PBEsol run on NaCl-type sodium hydride finished: incompressibility = 24 GPa; vs measured: bulk modulus 19 GPa (NaCl)
r²SCAN+rVV10 run on PaNSe (P4/nmm, No. 129) finished: incompressibility = 137 GPa
r2SCAN run on cerium iron cobalt boride CeFeCoB6 (Imm2, No. 44) finished: incompressibility = 231 GPa
PET-MAD-S 1.6 (machine-learned potential) run on PtPdSe4 (P2/m) (remark: doubtful: it relaxed to a cell whose proportions differ from the given one's by over 8%) finished: incompressibility = 29 GPa
r2SCAN run on SrBCBr (Cmce, No. 64) finished: incompressibility = 44 GPa
PBEsol run on titanium tantalum carbide TiTaC2 (P4/mmm, No. 123) finished: incompressibility = 309 GPa
r2SCAN run on LuVO4 (P4/nbm) finished: incompressibility = 163 GPa; vs measured: LuVO4 (I41/amd): bulk modulus 147 GPa (powder, high-pressure X-ray diffraction in methanol-ethanol)
MACE-MPA-0 (machine-learned potential) run on GaBAsSb (R3m) finished: incompressibility = 72 GPa
PBEsol run on ordered NaBr0.5Cl0.5 (P4/mmm, No. 123) finished: incompressibility = 24 GPa
PBE run on nickel zinc boride Ni5ZnB4 (C2/m, No. 12) finished: incompressibility = 214 GPa
r2SCAN run on BaCuAs (P63/mmc) finished: incompressibility = 57 GPa
r2SCAN run on radium yttrium bismuth oxide Ra2YBiO6 (Fm-3m, No. 225) finished: incompressibility = 125 GPa
r²SCAN+rVV10 run on Tl4CO3Cl2 (Pmm2, No. 25) finished: incompressibility = 28 GPa
MACE-MPA-0 (machine-learned potential) run on yttrium scandium indium nitride YSc3In2N6 (Pmmm, No. 47) finished: incompressibility = 178 GPa
PBEsol run on strontium copper phosphide SrCuP (P6_3/mmc, No. 194) finished: incompressibility = 73 GPa
EAM (force field) run on Ta-Ti-Co compound TaTiCo6 (P-6m2, No. 187) finished: incompressibility = 186 GPa
PBEsol run on rock-salt barium sulfide, biaxial ε_∥ = -1.5%, (111) plane finished: incompressibility = 50 GPa; vs measured: unstrained BaS (Fm-3m): bulk modulus 55.6 GPa
r2SCAN run on Cr2Ga3 (P4/m) finished: incompressibility = 83 GPa
PBEsol run on NbTiSiGe (Cmm2, No. 35) finished: incompressibility = 151 GPa
r²SCAN+rVV10 run on Ra5SrO11 (P4/mmm, No. 123) finished: incompressibility = 78 GPa
PBEsol run on Ti-Mo compound TiMo2 (I4/mmm, No. 139) finished: incompressibility = 210 GPa
r2SCAN run on vanadium molybdenum carbide VMo2C2 (Pnma, No. 62) finished: incompressibility = 285 GPa
r2SCAN run on V-Cr-Ni-Al compound VCrNiAl7 (I4/mmm, No. 139) finished: incompressibility = 121 GPa
PET-OMAD-S (machine-learned potential) run on Ir-Cu-Al compound IrCuAl (F-43m, No. 216) finished: incompressibility = 171 GPa